First-principles data

| crystal | space group | system | observed | functional | remark | result |
|---|---|---|---|---|---|---|
| V12CrGe3 | Pmmm | - | - | r2SCAN | - | formation energy relative to the convex hull 5 meV/atom; cohesive energy 4.74 eV per atom; density of states at the Fermi energy 0.87 per eV per atom; unrenormalized Sommerfeld coefficient γ0 32.8 mJ/(mol K²); ρ 6.94 g/cc |
| Cu3(PO4)2 (cupric phosphate) | P-1, triclinic | - | - | r2SCAN | - | vibrational contribution to the entropy at 50 K 16 J/(mol K); vibrational contribution to the entropy at 100 K 57 J/(mol K); vibrational contribution to the entropy at 200 K 147 J/(mol K); vibrational contribution to the entropy at 298 K 224 J/(mol K); vibrational contribution to the entropy at 600 K 402 J/(mol K); vibrational contribution to the entropy at 1000 K 554 J/(mol K) |
| B2 TiAu | Pm-3m | - | - | PBEsol+DMFT | - | Sommerfeld coefficient γ 14.006 mJ/(mol K²) |
| perovskite holmium scandium oxide (HoScO3) | - | - | - | r2SCAN | - | Cv(50 K) 16.0 J/(mol K); Cv(100 K) 39.5 J/(mol K); Cv(200 K) 78.0 J/(mol K); Cv(298 K) 98.0 J/(mol K); Cv(600 K) 117.0 J/(mol K); Cv(1000 K) 121.5 J/(mol K) |
| a-As43Se17S40 | - | - | - | r²SCAN+rVV10 | a learned potential made the glass | vibrational contribution to the entropy at 300 K 4.41 k_B per atom; vibrational zero-point energy 33.5 meV/atom |
| hexagonal osmium diboride | - | - | OsB2 (Pmmn): Sommerfeld coefficient 1.95 mJ/(mol K²) (below 10 K, by heat capacity, on a single crystal) | PBEsol with spin–orbit coupling | - | SC gap 0.31 meV; relative spread of the superconducting gap 91 %; London penetration depth λL 70 nm; SC coherence length (ξ) 170 nm; electronic specific heat coefficient γ including electron-phonon enhancement 3.0 mJ/(K² mol of formula units); sum of the spin-up and spin-down DOS at the Fermi energy 0.28 per eV per atom |
| CsAgScTe3 | P21/m | - | - | r²SCAN+rVV10 | - | formation energy relative to the convex hull 34 meV/atom; cohesive energy 3.61 eV per atom; density of states at the Fermi energy 0.29 per eV per atom; unrenormalized Sommerfeld coefficient γ0 4.08 mJ/(mol K²); ρ 5.43 g/cc; formation energy with SOC -1.003 eV per atom |
| lanthanum bismuth sulfide La5BiS4 | I4/mmm, tetragonal | - | - | r²SCAN+rVV10 | - | formation energy relative to the convex hull 102 meV/atom; cohesive energy 5.73 eV per atom; density of states at the Fermi energy 0.48 per eV per atom; unrenormalized Sommerfeld coefficient γ0 11.4 mJ/(mol K²); ρ 6.20 g/cc; formation energy with SOC -2.132 eV per atom |
| hafnium nickel arsenide Hf3Ni4As4 | Pm, monoclinic | - | - | r2SCAN | - | formation energy relative to the convex hull 6 meV/atom; cohesive energy 5.26 eV per atom; density of states at the Fermi energy 0.14 per eV per atom; unrenormalized Sommerfeld coefficient γ0 3.6 mJ/(mol K²); ρ 10.23 g/cc; formation energy with SOC -0.786 eV per atom |
| ordered SrMg0.5Zn1.5Cu2 | P-4m2, tetragonal | - | - | r2SCAN | - | formation energy relative to the convex hull 77 meV/atom; cohesive energy 2.63 eV per atom; density of states at the Fermi energy 0.45 per eV per atom; unrenormalized Sommerfeld coefficient γ0 5.30 mJ/(mol K²); ρ 5.54 g/cc |
| Pt-Au-Bi compound Pt3AuBi8 | R-3, rhombohedral | - | - | r²SCAN, harmonic | - | lattice vibrational entropy (r2SCAN, T = 298 K) 570 J/(mol K); ω_max(Γ) (r2SCAN, no LO-TO splitting) 141 cm^-1; most negative vibrational frequency with the r2SCAN meta-GGA (0 if all frequencies are real) 0 cm^-1; r2SCAN wavenumber of the lowest Γ-point optical phonon (negative when imaginary) 42 cm^-1; average phonon frequency (r2SCAN) 92 cm^-1; zero-point energy EZP from r2SCAN phonons 17.2 meV/atom |
| Co-V compound CoV | - | (110) surface slab, approx. thickness 10 Å, Fe instead of the outermost Co | - | PBEsol+DMFT | - | Sommerfeld coefficient γ 19.372 mJ/(mol K²) |
| ordered Ta0.5Nb0.5P | Pmm2, orthorhombic | -0.75% (010) biaxial strain | - | PBEsol+DMFT | - | Sommerfeld coefficient γ 0.222 mJ/(mol K²) |
| Cu13MnGe3S16 | P-43n | - | - | r2SCAN | - | formation energy relative to the convex hull 0.0 meV/atom; cohesive energy 3.86 eV per atom; density of states at the Fermi energy 0.39 per eV per atom; unrenormalized Sommerfeld coefficient γ0 30.4 mJ/(mol K²); ρ 4.60 g/cc |
| AsBO3 | P2_1/c, monoclinic | - | - | r²SCAN+rVV10 | - | Cv(50 K) 14.5 J/(mol K); Cv(100 K) 33.5 J/(mol K); Cv(200 K) 60.5 J/(mol K); Cv(298 K) 78.0 J/(mol K); Cv(600 K) 105.0 J/(mol K); Cv(1000 K) 116.5 J/(mol K) |
| platinum telluride Pt3Te2 | R32, rhombohedral | - | - | r2SCAN | - | formation energy relative to the convex hull 42 meV/atom; cohesive energy 4.58 eV per atom; density of states at the Fermi energy 0.31 per eV per atom; unrenormalized Sommerfeld coefficient γ0 3.70 mJ/(mol K²); ρ 13.12 g/cc; formation energy with SOC -0.206 eV per atom |